At the DFT-r2SCAN level, tetragonal C1 Fe2 Mn1 Ta1 (P4/mmm) shows a reflectivity (450 nm) of 54 %, a reflectivity (550 nm) of 53 %, a reflectivity (633 nm) of 55 % and a reflectivity (650 nm) of 56 %.
At the r²SCAN+U+rVV10 level, monoclinic Cr1 F7 Sn1 (C2/c) shows a magnetization M of 0.00 μ_B/atom.
At the DFT (LDA) level, rhombohedral As2 S1 Te2 (R-3m) (remark: doubtful) shows a direction-averaged hole mass m_h (harmonic mean) of 0.335 mₑ.
At the DFT-r2SCAN level, tetragonal Al1 Au1 Ni2 (P4/mmm) shows an unscreened plasma frequency of 2.79 eV, an RMS Fermi velocity of 3.87 ×10⁵ m/s, a ρ·λ of 27.6 ×10⁻¹⁶ Ω m², a minimum unscreened plasma frequency of 2.57 eV, a highest plasma frequency ω_p in any direction of 3.18 eV and a product of bulk resistivity and mean free path (ρ_0λ) along the optimal axis of 23.3 ×10⁻¹⁶ Ω m².
Experiment gives BaMoO4 (I41/a) a bulk modulus of 56 GPa (scheelite, high-pressure synchrotron powder X-ray diffraction). According to RPBE, under hydrostatic pressure, scheelite-type BaMoO4 (I41/a) has a bulk modulus K of 46 GPa.
According to DFT-r2SCAN, Ag2Au9In (P4/mmm) (remark: metallic, and in good metals electrons carry most of the heat) has a K/μ of 7.80, a P-wave velocity V_P of 3.12 km s⁻¹, a transverse acoustic velocity of 1.03 km s⁻¹, a Debye-averaged speed of sound of 1.17 km s⁻¹, a T_D of 134 K and a κ_min of 0.42 W/m-K.
At the DFT-r2SCAN level, rhombohedral Cr1 S3 Ti1 (R-3) shows a resistivity–mean free path product along the worst axis of 79.6 ×10⁻¹⁶ Ω m² and a degree of spin polarization of the current of 100 %.
At the r²SCAN with the gap of HSE06, with independent particles level, Gd4Sc4W3MoO24 (P1) (gap: HSE06, wavelength: 193, period: 100, width: 30, height: 150) shows a thin-film refractive index (n) at λ = 193 nm of 2.12 and a thin-film extinction coefficient (k) at λ = 193 nm of 1.14.